Ionization potential
- aluminum (Al): 5.99 eV
- silicon (Si): 8.15 eV
- phosphorus (P): 10.49 eV
- sulfur (S): 10.36 eV
- chlorine (Cl): 12.97 eV
- argon (Ar): 15.76 eV